DFT results

1. MnPdO$_{3}$ [R$\bar{3}$, #148]: r²SCAN+U largest atomic moment 2.54 μB, magnetisation 0.22 T
2. CeMgGa [P-62m]: r2SCAN (remark: the magnetic order is undecided) largest atomic moment 1.04 μB, magnetisation 0.00 T, size of the spin polarisation at Fermi level 0.0 %
3. CoMnO3 [R-3]: r²SCAN+U largest atomic moment 2.58 μB, magnetisation 0.00 T, lead of parallel spins over the best other order -52 meV per magnetic atom [lab value: saturation magnetisation = 0.161 T (ilmenite, 298 K)]
4. Ca2CoAlO5 [P1]: r²SCAN+U largest atomic moment 2.86 μB, magnetisation 0.00 T, lead of parallel spins over the best other order -3 meV per magnetic atom
5. Eu$_{2}$PI [R$\bar{3}$m, #166]: r2SCAN largest atomic moment 6.82 μB, magnetisation 1.28 T, size of the spin polarisation at Fermi level 100 %, lead of parallel spins over the best other order 4 meV per magnetic atom
6. TiVH$_{4}$ [P4/mmm, #123]: r2SCAN largest atomic moment 1.34 μB, magnetisation 0.49 T, size of the spin polarisation at Fermi level 4 %, lead of parallel spins over the best other order 50 meV per magnetic atom
7. Li2UF6 [P321, no. 150]: r²SCAN+U largest atomic moment 1.68 μB, magnetisation 0.00 T, lead of parallel spins over the best other order -2 meV per magnetic atom
8. CeIr$_{2}$B$_{2}$ [Fddd, #70]: r2SCAN (remark: the magnetic order is undecided) largest atomic moment 0.96 μB, magnetisation 0.17 T, size of the spin polarisation at Fermi level 29 %, lead of parallel spins over the best other order 0.0 meV per magnetic atom
9. LiFeO2 [C2/m]: r²SCAN+U largest atomic moment 3.96 μB, magnetisation 0.00 T, lead of parallel spins over the best other order -117 meV per magnetic atom [lab value: LiFeO2 (tetragonal, I41/amd): ordered moment = 4.5 μB (for Fe, 77 K)]
10. TlMnO$_{2}$ [P$\bar{1}$, #2]: PBEsol largest atomic moment 2.95 μB, magnetisation 0.00 T, lead of parallel spins over the best other order -121 meV per magnetic atom
11. MnRu [P6$_{3}$/mmc, #194]: PBE largest atomic moment 2.48 μB, magnetisation 0.00 T, size of the spin polarisation at Fermi level 0.0 %, lead of parallel spins over the best other order -133 meV per magnetic atom
12. TlU$_{2}$O$_{6}$ [Cmme, #67]: r2SCAN largest atomic moment 0.86 μB, magnetisation 0.08 T
13. U$_{3}$MoSb$_{5}$ [P6$_{3}$/mcm, #193]: r²SCAN+rVV10 largest atomic moment 2.55 μB, magnetisation 0.23 T, size of the spin polarisation at Fermi level 25 %, lead of parallel spins over the best other order -4 meV per magnetic atom
14. MnAgZn [Pnma, #62]: r2SCAN largest atomic moment 4.11 μB, magnetisation 1.05 T, size of the spin polarisation at Fermi level 15 %, lead of parallel spins over the best other order 33 meV per magnetic atom
15. Gd$_{2}$CoGa$_{8}$ [P4/mmm, #123]: r2SCAN largest atomic moment 7.10 μB, magnetisation 0.00 T, size of the spin polarisation at Fermi level 0.0 %, lead of parallel spins over the best other order -24 meV per magnetic atom
16. GeRu$_{2}$Mo$_{4}$Se$_{8}$ [P$\bar{1}$, #2]: r²SCAN+rVV10 (remark: the magnetic order is undecided) largest atomic moment 0.11 μB, magnetisation 0.03 T, size of the spin polarisation at Fermi level 7 %, lead of parallel spins over the best other order 1.4 meV per magnetic atom
17. CuAl2-type iron digermanide: r2SCAN largest atomic moment 2.08 μB, magnetisation 0.00 T, size of the spin polarisation at Fermi level 0.0 %, lead of parallel spins over the best other order -68 meV per magnetic atom [lab value: ordered moment = 1.2 μB (for Fe)]
18. La5Cr3Tc3O18 [P3]: r2SCAN largest atomic moment 2.27 μB, magnetisation 0.00 T, lead of parallel spins over the best other order -155 meV per magnetic atom
19. ZrMnSb [F-43m]: r2SCAN largest atomic moment 2.81 μB, magnetisation 0.37 T, size of the spin polarisation at Fermi level 96 %, lead of parallel spins over the best other order 46 meV per magnetic atom
20. ThUC$_{2}$ [R$\bar{3}$m, #166]: r2SCAN (remark: the magnetic order is undecided) largest atomic moment 0.27 μB, magnetisation 0.00 T, size of the spin polarisation at Fermi level 0.0 %, lead of parallel spins over the best other order -2 meV per magnetic atom
21. ErCrO$_{4}$ [I4$_{1}$/amd, #141]: PBE (remark: 4f moments left out) largest atomic moment 0.75 μB, magnetisation 0.15 T, size of the spin polarisation at Fermi level 100 %, lead of parallel spins over the best other order 13 meV per magnetic atom
22. CoSeI [Pmmn]: r²SCAN+rVV10 (remark: the magnetic order is undecided) largest atomic moment 0.22 μB, magnetisation 0.01 T, size of the spin polarisation at Fermi level 30 %, lead of parallel spins over the best other order 1 meV per magnetic atom
23. TlUS$_{3}$ [Pnma, #62]: r²SCAN+rVV10 largest atomic moment 1.16 μB, magnetisation 0.00 T
24. YZrFe$_{4}$Si$_{4}$ [P4/mmm, #123]: r2SCAN largest atomic moment 2.58 μB, magnetisation 0.79 T, size of the spin polarisation at Fermi level 26 %, lead of parallel spins over the best other order 11 meV per magnetic atom